crystal & symmetry & system & functional & result & measured \\
\hline
galena (lead sulfide) & - & - & PBE & cell volume per atom 27.0 Å^3/atom & volume = 26.06 Å³/atom (250 K, diffraction) \\
RbGeCl3 (rubidium germanium chloride) & R3m, rhombohedral & element: Rb & PBEsol, harmonic & PBEsol frequency of the lowest zone-center optical mode (imaginary shown as negative) 25 cm^-1; highest Γ-point phonon frequency without LO-TO splitting (PBEsol) 151 cm^-1; PBEsol-calculated frequency of the lowest-lying cell-doubling phonon (negative for an unstable mode) -36 cm^-1; most negative imaginary-mode wavenumber calculated with the PBEsol functional (0 if none) -36 cm^-1; ω_max (PBEsol phonons) 278 cm^-1 & - \\
Sr2ZnN2 & I4/mmm, tetragonal & at 5 GPa & PET-OMat-S (machine-learned potential) & directionally averaged lattice thermal conductivity κL at 300 K 7.925 W m⁻¹ K⁻¹; 300 K lattice thermal conductivity (LTC) transverse to the c axis 7.247 W m⁻¹ K⁻¹; lattice thermal conductivity κL along c at 300 K 9.283 W m⁻¹ K⁻¹; lattice thermal conductivity (κxx + κyy + κzz)/3 at 300 K with one isotope per element 8.192 W m⁻¹ K⁻¹ & - \\
spinel MgRh2O4 & Fd-3m, cubic & temperature: 300 & r²SCAN & lattice thermal conductivity along the most conductive direction at 300 K (BTE, r2SCAN) 55.21 W m⁻¹ K⁻¹; isotopically pure average lattice thermal conductivity at 300 K (r2SCAN, BTE) 56.13 W m⁻¹ K⁻¹; relative weight of four-phonon processes in the scattering of heat-conducting phonons at 300 K (r2SCAN Boltzmann transport) 3 %; Λ at κ_cum/κL = 0.5 (r2SCAN phonon BTE, 300 K) 206.6 nm; r2SCAN gain in phonon thermal conductivity at 300 K with all elements monoisotopic 1.7 % & - \\